- lanthanum silver bromide LaAg2Br5 in C2/c: r2SCAN+rVV10 Vzz(Ag) -3.00 ×10²¹ V/m², Ag-site field-gradient asymmetry parameter 0.44, Vzz(La) -5.57 ×10²¹ V/m², La-site field-gradient asymmetry parameter 0.85, absolute value of the nuclear quadrupole coupling constant of lanthanum 27.7 MHz, frequency of the uppermost La NQR line 5.49 MHz
- RbNbBr3Cl3 in R3m: r2SCAN+rVV10 Vzz(Cl) 7.49 ×10²¹ V/m², Cl-site field-gradient asymmetry parameter 0.39, absolute value of the nuclear quadrupole coupling constant of chlorine 14.8 MHz, frequency of the uppermost Cl NQR line 7.58 MHz
- barium zinc gallium germanide Ba2Zn3GaGe4 in P-4m2: DFT (r2SCAN) Vzz(Ba) 3.18 ×10²¹ V/m², Ba-site field-gradient asymmetry parameter 0.55, absolute value of the nuclear quadrupole coupling constant of barium 18.1 MHz, frequency of the uppermost Ba NQR line 9.52 MHz, Vzz(Ga) -3.94 ×10²¹ V/m², Ga-site field-gradient asymmetry parameter 0.00
- C2O2Cl2 in Pbca: r2SCAN+rVV10 Vzz(Cl) 32.1 ×10²¹ V/m², Cl-site field-gradient asymmetry parameter 0.39, absolute value of the nuclear quadrupole coupling constant of chlorine 63.4 MHz, frequency of the uppermost Cl NQR line 32.5 MHz
- thallium iridium fluoride TlIr2F11 in Ibam: DFT (r2SCAN) Vzz(Tl) -3.56 ×10²¹ V/m²
- Zr5B2Te in I4/mcm: DFT (r2SCAN) Vzz(B) 0.68 ×10²¹ V/m², B-site field-gradient asymmetry parameter 0.23, absolute value of the nuclear quadrupole coupling constant of boron 0.671 MHz, frequency of the uppermost B NQR line 0.338 MHz, Vzz(Te) 10.6 ×10²¹ V/m², Te-site field-gradient asymmetry parameter 0.00
- Ca4SiP in I41/amd: DFT (r2SCAN) Vzz(Ca) -1.00 ×10²¹ V/m², Ca-site field-gradient asymmetry parameter 0.66, absolute value of the nuclear quadrupole coupling constant of calcium 0.985 MHz, frequency of the uppermost Ca NQR line 0.201 MHz, Vzz(Si) -0.23 ×10²¹ V/m², Si-site field-gradient asymmetry parameter 0.00
- Nb6InSn in Amm2: DFT (r2SCAN) Vzz(In) -2.22 ×10²¹ V/m², In-site field-gradient asymmetry parameter 0.99, absolute value of the nuclear quadrupole coupling constant of indium 41.5 MHz, frequency of the uppermost In NQR line 6.34 MHz, Vzz(Sn) -0.95 ×10²¹ V/m², Sn-site field-gradient asymmetry parameter 0.94
- titanium tin antimonide TiSnSb in Fddd: DFT (r2SCAN) Vzz(Ti) -4.04 ×10²¹ V/m², Ti-site field-gradient asymmetry parameter 0.31, absolute value of the nuclear quadrupole coupling constant of titanium 24.1 MHz, frequency of the uppermost Ti NQR line 5.12 MHz, Vzz(Sn) -30.2 ×10²¹ V/m², Sn-site field-gradient asymmetry parameter 0.38
- Fe-Co-Pt compound FeCo2Pt3 in Cmmm: DFT (r2SCAN) Vzz(Fe) -1.69 ×10²¹ V/m²
- Hf3Al2N in P4132: DFT (r2SCAN) Vzz(Hf) 22.2 ×10²¹ V/m², Hf-site field-gradient asymmetry parameter 0.75, absolute value of the nuclear quadrupole coupling constant of hafnium 1809 MHz, frequency of the uppermost Hf NQR line 365 MHz, Vzz(Al) -1.62 ×10²¹ V/m², Al-site field-gradient asymmetry parameter 0.00
- SrZrO3 in P4/mbm: DFT (r2SCAN) Vzz(Sr) 8.89 ×10²¹ V/m², Sr-site field-gradient asymmetry parameter 0.51, absolute value of the nuclear quadrupole coupling constant of strontium 65.5 MHz, frequency of the uppermost Sr NQR line 10.7 MHz, Vzz(Zr) 0.39 ×10²¹ V/m², Zr-site field-gradient asymmetry parameter 0.00; vs observed: SrZrO3 (Pnma): field gradient asymmetry 0.62 (for Sr, by nuclear magnetic resonance), quadrupole coupling 31.2 MHz (for Sr, for ⁸⁷Sr, by nuclear magnetic resonance)